Within DFT (PBEsol), CdZn2S3 (space group I-4m2) is found to have a lowest optical phonon at the zone centre (negative if imaginary) of 60.02 cm⁻¹, a mean electronic relative permittivity of 6.212, a mean lattice thermal conductivity at 300 K of 13.11 W/(m K), a lattice thermal conductivity across the c axis at 300 K of 14.47 W/(m K), a mean lattice thermal conductivity at 300 K with a single isotope of each element of 14.00 W/(m K) and a long-wavelength refractive index (mean over directions) of 2.492.
When GaAlO3 (alloy, R-3c) is measured, the band gap is 6.45 eV (film, XPS energy-loss onset). Within PBE+D3(BJ), a H_i^{0} center in GaAlO3 (space group #155) (40-atom supercell) is found to have a computed widest gap near the Fermi level of 4.062 eV and a computed gap between filled and empty levels of 0.000 eV.
Cs3TiF7 (space group #127) was studied in r2SCAN meta-GGA, where its density equals 4.31 g/cm³, its energy above competing phases equals -4 meV/atom and its cohesive energy equals 4.60 eV/atom.
NbTa3 (space group P4/mmm) was studied in DFT-LDA, where its volume equals 17.2 Å³ per atom.
Within r2SCAN meta-GGA, Mg5Pd8Pt11 (space group #123) is found to have a mean ε2 of the transitions between bands from 800 to 2500 nm of 65.2, a mean absorption of a small sphere in water from 700 to 1350 nm of 3.2 μm² per μm³ and a mean absorption of a small sphere in water from 400 to 700 nm of 15.4 μm² per μm³.
AlB2-type YB2 (space group #191) ((10-10) biaxial strain, ε = +0.75%) was studied in PET-MAD-S 1.6 (machine-learned potential), where its energy relative to the unstrained cell equals 1.563 meV/atom and its mean in-plane stress, positive in tension equals 2.651 GPa.
Within DFT (PBE), rutile OsO2 (under an applied pressure of 7.5 GPa) is found to have a lowest optical phonon at the zone centre (negative if imaginary) of 152.9 cm⁻¹.
Nb2WCN2 (space group #187) was studied in MACE-MPA-0 (machine-learned potential), where its lowest optical phonon at the zone centre (negative if imaginary) equals 84.84 cm⁻¹.
Experimentally, CsO2 (I4/mmm) has a volume of 24.55 Å³/atom (diffraction). tetragonal CsO2 was studied in DFT-LDA, where its volume equals 20.4 Å³ per atom.
PNH3Cl3 (space group #11) was studied in r2SCAN+D4, where its density equals 1.77 g/cm³ and its energy above competing phases equals 141 meV/atom.
Within r2SCAN, GaAs, doped with 10^19.5 cm⁻³ Mg, grown at 550 °C with anion share 0.3 (remark: in holes, at the solubility limit) is found to have a log10 of the doping limit per cm³ of 18.49.
LiMg6Zn2ScO10 (space group #12) was studied in HSE06 hybrid DFT, where its computed least direct gap equals 5.45 eV.
When RuAl (Pm-3m) is measured, the volume is 13.39 Å³/atom (diffraction). CsCl-type RuAl was studied in DFT (PBEsol), where its volume equals 13.2 Å³ per atom.
Within DFT (PBE), IrO2 (space group P42/mnm) (+1.2% biaxial strain in the (001) plane) is found to have a density of states within about 0.2 eV of the Fermi level of 0.494 states/eV per atom.
Within r2SCAN meta-GGA, CsRbBa2Br6 (space group Immm) is found to have a computed band gap of 4.95 eV.
Within HSE06 hybrid DFT, Na2CaZrO4 (space group #1) is found to have a computed least direct gap of 5.16 eV.
perovskite-type Sc3InB was studied in r2SCAN meta-GGA, where its formation energy equals -0.49 eV per atom.
NaSbBr2F2 (space group #1) was studied in r2SCAN meta-GGA, where its magnetic moment equals 0.00 μB per atom.
When LuTaO4 (M'-type fergusonite, P2/a, P2/c) is measured, the electronic permittivity is 4.18 (ceramic, 300 K, infrared reflectivity fit). M-type LuTaO4 (space group #15) was studied in r2SCAN meta-GGA, where its electronic permittivity equals 4.41, its lowest optical vibration at Γ equals 103 cm⁻¹, its highest vibration at Γ, with the longitudinal shift equals 832 cm⁻¹ and its mean frequency of the polar vibrations equals 199 cm⁻¹.
ScMgPt2 (space group P4/mmm) was studied in r2SCAN meta-GGA, where its magnetic moment equals 0.00 μB per atom.
Measurements on LiNiO2 (rhombohedral CsCl2I type, R-3m) find a density of 4.81 g/cm³. LiNiO2 (space group #5) was studied in r2SCAN+U, where its density equals 4.84 g/cm³ and its energy above competing phases equals 7 meV/atom.
NiIr3 (space group #123) was studied in PET-OMat-S (machine-learned potential), where its bulk modulus equals 294 GPa.
As measured, TlF3 (orthorhombic, Pnma) has a density of 8.65 g/cm³. TlF3 (space group #167) was studied in r2SCAN meta-GGA, where its density equals 6.91 g/cm³.
Ba2SrTeO6 (space group #148) was studied in HSE06 hybrid DFT, where its computed band gap equals 5.39 eV.
Within r2SCAN+rVV10, TlPN2 (space group #155) is found to have a density of 8.52 g/cm³ and a cohesive energy of 4.12 eV/atom.
Within DFT (PBE), MgZnSSe (space group #156) (-1.5% biaxial strain in (0001), no Poisson relaxation) is found to have a computed smallest direct gap of 1.832 eV.
Within r2SCAN meta-GGA, LuNbB4 (space group P6/mmm) is found to have a resistivity at 300 K of a square wire 8 nm wide in r2SCAN of 23.2 μΩ cm.
Within r2SCAN+rVV10, B2NP (space group Amm2) (-4.5% uniaxial strain along [100]) is found to have a volume of 10.2 Å³ per atom.
Na2MnFeO4 (space group #10) was studied in r2SCAN+U, where its density equals 4.30 g/cm³ and its energy above competing phases equals 28 meV/atom.
When Fe(OH)3 (monoclinic) is measured, the density is 3.12 g/cm³ (298 K). Within r2SCAN+U+rVV10, Fe(OH)3 (space group #7) is found to have a density of 3.23 g/cm³ and an energy above competing phases of 22 meV/atom.
Within r2SCAN+rVV10, ordered Sc0.2Ga0.8N (space group #156) is found to have a density of 5.70 g/cm³ and a cohesive energy of 4.96 eV/atom.
As measured, unstrained Mg (hcp, P63/mmc) has a = 3.21, c = 5.21 Å (298 K). As measured, unstrained Mg (hex, P63/mmc) has a density of 1.74 g/cm³. Within DFT (PBEsol), hcp Mg (space group P63/mmc) (+3% biaxial strain in the (10-10) plane) is found to have a lattice constant c of 5.293 Å, a density of 1.738 g/cm³, a mean distance to the nearest neighbour of 3.139 Å, a shortest distance from Mg to its first shell of neighbours of 3.139 Å, a longest distance from Mg to its first shell of neighbours of 3.277 Å and a strain normal to the (10-10) plane of -2.823 %.